r2SCAN+U predicts that K2MnAuBr6 (P2_1/c, no. 14) has a calculated density of 4.41 g cm⁻³.
r²SCAN gives Co2TiSi (Fm-3m, no. 225) (spin-unpolarized) an E_f of -0.52 eV per atom. As measured, Co2TiSi (Fm-3m) has a formation enthalpy of -245.6 kJ/mol, or -0.6364 eV/atom (powder, 298 K, high-temperature direct synthesis calorimetry).
PBEsol predicts that ordered K0.5Na0.5Br (P4/mmm, no. 123) has a G_H of 9.43 GPa, a modulus of elasticity (Hill average) of 24.07 GPa, a maximum zone-centre vibrational frequency of the computational cell of 159.3 cm^-1, a ΔH_mix relative to NaBr (Fm-3m) and KBr (Fm-3m) of 37.21 meV/atom, a Poisson's ratio (Voigt–Reuss–Hill average) of 0.276 and a polycrystalline P-wave velocity of 3.207 km/s.
PET-MAD-S 1.6 (machine-learned potential) gives Ga2NAs (R3m) an atomic volume of 17.2 Å³/atom.
PBE gives Sr2VH6 (P-3m1, no. 164) a maximum magnetic moment on an individual atom of 1.67 Bohr magnetons, a spontaneous magnetization of 0.00 T and an energy by which FM order is favored over the best competing order of -69.6 meV per magnetic atom.
HSE06 gives NaVO3 (sodium vanadium trioxide) (R3c, no. 161) a theoretical direct gap E_g^dir of 3.63 eV. Experiment gives NaVO3 (C2/c) a band gap of 3.1 eV (powder, 295 K, diffuse reflectance).
r²SCAN gives Bi2InS4Cl (C2/m, no. 12) a m_h* along the heaviest direction of 4.23 m_0, an energy separation between the highest and second-highest valence bands at the VBM k-point of 0.06 eV, a closest approach in energy of the next band to the lowest conduction band in the vicinity of the CBM of 0.82 eV, a minimum energy spacing between the highest and second-highest valence bands near the band edge of 0.03 eV and a limited conduction-band density-of-states mass m_d from r²SCAN of 0.46 m_0.
r²SCAN gives LiFe2Rh2P12 (C2/m, no. 12) an atomic volume of 14.4 Å³/atom.
MS2 gives diamond-cubic germanium (Fd-3m, no. 227) (at 3 GPa) a theoretical E_g^dir of 0.826 eV.
r²SCAN gives BaCaGe (P4/nmm, no. 129) (temperature: 300, doping: 20) a two-signed Seebeck coefficient S (T = 300 K) of -8 μV K⁻¹.
r2SCAN+U predicts that Fe2SbO6 (C2, no. 5) has a theoretical direct gap E_g^dir of 0.60 eV.
PBE predicts that face-centered cubic gold has a N(E) within ~0.2 eV of E_F of 0.285 states/eV per atom, a mean Fermi velocity ⟨v_F⟩ of 13.65 10⁵ m/s, a direction-averaged Drude plasma frequency of 8.817 eV and an orientationally averaged ρλ figure of merit of 8.745 10⁻¹⁶ Ω m². When it is measured, the plasma energy is 9 eV (Drude, interband term separate).
MS2 gives ordered Mg0.25Zn0.75O (P-43m, no. 215) an electron effective mass of 0.21 m_0.
r²SCAN gives ScHfN2 (P4/mmm, no. 123) a transparency bandwidth above the lowest plasmon energy of 0.44 eV, a width of the photon-energy interval showing hyperbolic behaviour of 0.00 eV, a CIELAB chroma C*_ab of 96, a CIE 1976 lightness (L*) of 90, a CIELAB red–green component of -10 and a b* color value (+ yellow, − blue) of 96.
r²SCAN gives La2CdO2Se2 (P4_2/nmc, no. 137) a calculated density of 6.18 g cm⁻³, an E_hull (compound itself excluded from the hull) of -13 meV/atom and a cohesive energy of the solid of 5.47 eV per atom. In the lab, it shows a density of 6.256 g/cm³ (tetragonal, calculated from lattice parameters).
PBEsol gives Dy2ZrS4 (Cmmm, no. 65) (wavelength: 555, thickness: 200) a 555 nm reflectivity contrast between light polarizations of 8 points.
LDA gives Y3Ag3Hg2 (P-62m, no. 189) an atomic volume of 22.1 Å³/atom.
PBE predicts that Y3Ga5 (Cmcm, no. 63) has a calculated density of 5.97 g cm⁻³, an E_hull (compound itself excluded from the hull) of 5 meV/atom, a cohesive energy of the solid of 3.88 eV per atom and a density of states at the Fermi level of 0.51 per eV per atom.
HSEsol predicts that CuPS (C2/c, no. 15) has an E_f of -0.29 eV per atom.
PBEsol gives magnesium metasilicate ilmenite a lowest q = 0 optical phonon frequency ν_opt (minus sign if imaginary) of 282.5 cm^-1, a directionally averaged lattice thermal conductivity κ_L at 300 K of 23.81 W/m·K, a κ_L perpendicular to c at 300 K of 26.20 W/m·K, a c-axis lattice thermal conductivity at 300 K of 19.04 W/m·K and a Tr(κ_L)/3 at 300 K with zero isotopic mass variance of 24.27 W/m·K. Experiment gives MgSiO3 (enstatite, Pbca) a thermal conductivity of 4.34 W/(m K) (293 K) and a thermal conductivity of 4.5 W/(m K) (298 K, average of literature measurements, mostly 20-35 C).
PBEsol, fully quasi-harmonic gives Ti2CH (P3m1) an average linear CTE at 300 K from full quasi-harmonic PBEsol calculations of 5.5 10⁻⁶/K.
PET-OMat-S+D3(BJ) (machine-learned potential) gives ordered InSe0.5S0.5 (P6_3mc, no. 186) an E_f of -0.54 eV per atom.
HSE06 predicts that NaN3 (sodium azide) (R-3m, no. 166) has a theoretical energy gap of 5.30 eV.
LDA predicts that rock-salt barium monosulfide (Fm-3m, no. 225) (remark: without LO-TO splitting) has a highest Γ-point phonon frequency of 154 cm^-1. In the lab, it shows a highest zone-centre phonon of 150 cm⁻¹ (infrared reflection TO mode).